Sn₂B₂O₅ (space group P1)
functional: r2SCAN meta-GGA
highest infrared-active longitudinal optical mode frequency: 1379 1/cm

Si₂Se (space group Cmcm), Br atom occupying a Se lattice site, under the most favorable growth conditions for the defect
functional: r2SCAN+rVV10 with HSE06 band edges
formation energy ΔE_f with the Fermi level at the center of the bandgap: 1.35 eV

Hg₂P₂O₇·2H₂O (space group P1̄), H interstitial
functional: r2SCAN with HSE06 band edges
zero-phonon line for hole capture in charge state -1: 2.78 eV
lattice relaxation energy for hole capture by the -1 charge state: 2.03 eV

PuNiBaSe₃ (space group Cmcm)
functional: r2SCAN+rVV10
average Bader charge of Ba: 1.43 e
average Bader charge of Ni: 0.23 e
average Bader charge of Pu: 1.67 e
average Bader charge of Se: -1.11 e

Li3NbO4 (space group I-43m)
functional: HSE06 hybrid DFT
theoretical direct gap E_g^dir: 5.65 eV
theoretical E_g^SOC: 5.64 eV
calculated density: 4.00 g/cm³
decomposition energy ΔE_d (compound minus competing phases): -31 meV atom⁻¹

NbRaF₆ (space group C2/m)
functional: r2SCAN meta-GGA
hole effective mass at 11° from the normal to the ab plane: 27 m_e

BeTlSbCl6 (space group P3)
functional: r2SCAN meta-GGA
conduction-band effective mass: 1.44 m_e

MoAlSc₂O₆ (space group R3), absolute temperature 600 K
functional: r2SCAN+U
force from third-order IFCs as % of that from second-order IFCs at classical thermal displacements: 19
percent of heat-carrying phonon scattering due to four-phonon processes: 5
percentage contribution of tunneling to thermal conductivity: 10

2H delafossite AlCuO₂, electron transport
functional: r2SCAN+SOC
900 K Seebeck coefficient when doped to 1e+18 carriers per cubic centimeter: -635 uV/K
900 K Seebeck coefficient when doped to 1e+19 carriers per cubic centimeter: -437 uV/K
900 K Seebeck coefficient when doped to 1e+20 carriers per cubic centimeter: -249 uV/K
900 K Seebeck coefficient when doped to 1e+21 carriers per cubic centimeter: -123 uV/K

hexagonal V₂AlC(0001) covered by D0a Cu₃Al(001)
functional: r2SCAN+rVV10
work per unit area to separate the interface into two free surfaces: 4.27 J m⁻²
shortest distance across the interface: 2.51 Å
ΔΦ (film relative to the substrate): -0.07 eV

CaMo6Te8 (space group R-3)
functional: r2SCAN+rVV10
interband ε_2 at 3 eV: 17
interband ε_2 at 5 eV: 11

BiF₃ (space group Cmcm)
functional: r2SCAN meta-GGA
E_form: -2.60 eV/atom
expt.: BiF3 (phase not stated): formation enthalpy -2.33 eV/atom (298 K)

MnMg₂BiO₆ (space group R3), (21̄1̄3) facet, top layer Bi, then 2 O, from the bulk band edges
functional: HSE06 hybrid DFT
surface electron affinity χ: 3.86 eV

AuAg₄Br₅ (space group R3m)
functional: r2SCAN+rVV10
electron effective mass in the ab plane: 0.093 m_e
c-axis electron effective mass: 0.53 m_e

Bi₂In₆Mg (space group C2/c)
functional: r2SCAN+rVV10
average Bader charge of Mg: 1.42 e
average Bader charge of In: 0.01 e
average Bader charge of Bi: -0.75 e

Ag₃PS₃ (space group C2/c)
functional: HSE06 hybrid DFT
theoretical direct gap E_g^dir: 2.67 eV
theoretical E_g^SOC: 2.48 eV

β-Cu₄Ti
functional: r2SCAN meta-GGA
incompressibility: 160 GPa

NiEuGe₃ (space group I4mm)
functional: r2SCAN meta-GGA
largest spin magnetic moment in an atom-centered sphere: 6.76 μ_B

ordered In₀.₅Al₀.₅N (space group Pmc2₁)
functional: r2SCAN meta-GGA
C11: 295 GPa
C12: 118 GPa
C13: 94.2 GPa
C22: 298 GPa
C23: 107 GPa
C33: 326 GPa

Ta2MnFe3 (space group P63/mmc), (0001) surface
functional: r2SCAN meta-GGA
γ_surf: 2.76 J m⁻²

MoO₃ (space group R3c)
functional: r2SCAN+rVV10
volume per atom: 12.8 A^3/atom
expt.: MoO3 (Pnma): volume 12.69 Å³/atom (diffraction)

Zr₂LiN₃ (space group Cmcm), (010) facet
functional: r2SCAN meta-GGA
γ_surf: 1.31 J m⁻²

CaAs₂O₆ (space group P3̄1m)
functional: r2SCAN meta-GGA
size of the As NMR quadrupolar coupling C_Q: 10.1 MHz
highest nuclear quadrupole resonance frequency of arsenic: 5.04 MHz
oxygen electric field gradient (V_zz): -11.3 ×10²¹ V/m²
asymmetry parameter of the electric field gradient at O: 0.86
size of the O NMR quadrupolar coupling C_Q: 7.01 MHz
highest nuclear quadrupole resonance frequency of oxygen: 1.90 MHz

UNaO₄ (space group R3̄m), (0001)-plane biaxial strain: +1.2%
functional: r2SCAN+SOC
volume per atom: 13.4 A^3/atom
expt.: unstrained UNaO4 (R-3m): volume 13.28 Å³/atom (diffraction)